Calculated properties

At the PBEsol+DMFT level, Cu5Co3 in #10 shows an electronic heat capacity coefficient γ of 110.72 mJ/(mol K²).
According to PBEsol+DMFT, the (100) surface of ZnAuNi2 in #59 (6.4 Å film) has an electronic heat capacity coefficient γ of 23.412 mJ/(mol K²).
At the PBEsol+DMFT level, SnVW2S8 in #156 shows an electronic heat capacity coefficient γ of 23.34 mJ/(mol K²).
According to PBEsol+DMFT, CaScNi2As2 in P-3m1 (on the lattice of CaYNi2As2) has an electronic heat capacity coefficient γ of 6.942 mJ/(mol K²).
Experimentally, InNi3 (P63/mmc) has a Sommerfeld coefficient of 51.6 mJ/(mol K²) (with the phonons' share taken from Ni₃Sn, at a low temperature, from the heat capacity, on a sintered polycrystal). According to PBEsol+DMFT, Ni3Sn-type InNi3 (at 12 GPa) has an electronic heat capacity coefficient γ of 24.028 mJ/(mol K²).
At the PBEsol+DMFT level, Mn3CrHf2 in #166 (+2.4% biaxial strain in the (10-10) plane) shows an electronic heat capacity coefficient γ of 37.176 mJ/(mol K²).
At the PBEsol+DMFT level, lanthanum cuprate (La2CuO4) in #139 (on the lattice of Gd2CuO4) shows an electronic heat capacity coefficient γ of 2.758 mJ/(mol K²).
At the PBEsol+DMFT level, GaZn2Rh4Ti in #123 shows an electronic heat capacity coefficient γ of 4.448 mJ/(mol K²).
At the PBEsol+DMFT level, Sn2NbS2Se4 in #156 shows an electronic heat capacity coefficient γ of 10.593 mJ/(mol K²).
In experiments on CoSi2 (Fm-3m), the Sommerfeld coefficient is 3.69 mJ/(mol K²) (low-temperature specific heat). At the PBEsol+DMFT level, cobalt disilicide (CoSi2) in #191 shows an electronic heat capacity coefficient γ of 10.440 mJ/(mol K²).
According to PBEsol+DMFT, Nb2HfN in #129 has an electronic heat capacity coefficient γ of 6.992 mJ/(mol K²).
At the PBEsol+DMFT level, B2 NiAl in Pm-3m shows an electronic heat capacity coefficient γ of 2.002 mJ/(mol K²).
At the PBEsol+DMFT level, the (0001) surface of InPd3 in #194 (11.3 Å film) shows an electronic heat capacity coefficient γ of 3.876 mJ/(mol K²).
According to PBEsol+DMFT, VMnAl in I4mm has an electronic heat capacity coefficient γ of 11.103 mJ/(mol K²).
According to PBEsol+DMFT, ZrMo4S10 in #164 has an electronic heat capacity coefficient γ of 12.33 mJ/(mol K²).
According to PBEsol+DMFT, NbSe3S8 in #5 has an electronic heat capacity coefficient γ of 11.93 mJ/(mol K²).
At the PBEsol+DMFT level, TiAl in Pmma shows an electronic heat capacity coefficient γ of 6.226 mJ/(mol K²).
At the PBEsol+DMFT level, iron(III) telluride (Fe2Te3) in #148 shows an electronic heat capacity coefficient γ of 34.130 mJ/(mol K²).
At the PBEsol+DMFT level, PbSnCo in #127 shows an electronic heat capacity coefficient γ of 6.564 mJ/(mol K²).
According to PBEsol+DMFT, RhV2Si2 in #127 has an electronic heat capacity coefficient γ of 12.705 mJ/(mol K²).
At the PBEsol+DMFT level, VCsS2 in #15 shows an electronic heat capacity coefficient γ of 32.076 mJ/(mol K²).
At the PBEsol+DMFT level, Ti2Hf4SiGe3 in #38 (-1.2% uniaxial strain along [100]) shows an electronic heat capacity coefficient γ of 21.67 mJ/(mol K²).
Experiment gives TiB2 (P6/mmm) a Sommerfeld coefficient of 1.08 mJ/(mol K²). According to PBEsol+DMFT, AlB2-type titanium diboride (TiB2) has an electronic heat capacity coefficient γ of 1.146 mJ/(mol K²).
In the lab, VB2 (P6/mmm) shows a Sommerfeld coefficient of 4.74 mJ/(mol K²). At the PBEsol+DMFT level, AlB2-type VB2 in P6/mmm shows an electronic heat capacity coefficient γ of 3.492 mJ/(mol K²).